DFT results

- demicheleite-(I) (BiSI) (Pnma): r2SCAN+rVV10 calculated minimum direct energy gap 2.09 eV, calculated band gap in the presence of spin-orbit coupling 1.33 eV; vs experiment: smallest direct gap 1.63 eV (room-temperature photoluminescence peak), band gap 1.63 eV (band-edge photoluminescence peak at room temperature)
- C26H20Eu2N4O18 (P-1): HSE06 calculated minimum direct energy gap 2.81 eV
- TlMg2In2Cl7 (C2/m): HSE06 calculated minimum direct energy gap 4.01 eV, calculated band gap in the presence of spin-orbit coupling 3.90 eV, calculated lowest direct bandgap including spin-orbit interaction 3.91 eV
- Al6C3N2 (R-3m): HSE06 calculated minimum direct energy gap 1.24 eV
- Bi3AsS3 (P2_1/m): HSE06 calculated minimum direct energy gap 0.75 eV
- Li2CuInF8 (Cmmm): r2SCAN calculated minimum direct energy gap 1.67 eV
- NaAg4F7 (P1): r2SCAN calculated minimum direct energy gap 0.66 eV
- K2Hg(SO4)2 (R-3m): HSE06 calculated minimum direct energy gap 3.31 eV, calculated band gap in the presence of spin-orbit coupling 3.26 eV, calculated lowest direct bandgap including spin-orbit interaction 3.26 eV
- SnAs (R-3m): HSE06 calculated minimum direct energy gap 0.36 eV, theoretical density 5.28 g/cm3, E_compound − E_competing phases 27 meV/atom
- ScGaO3 (C2/m): HSE06 calculated minimum direct energy gap 5.33 eV, calculated band gap in the presence of spin-orbit coupling 5.33 eV, theoretical density 4.58 g/cm3, E_compound − E_competing phases -10 meV/atom
- HgZnAs4 (F222): HSE06 calculated minimum direct energy gap 0.89 eV
- Na3Sr2YbSb2As (Amm2): r2SCAN+rVV10 calculated minimum direct energy gap 0.16 eV, calculated band gap in the presence of spin-orbit coupling 0.00 eV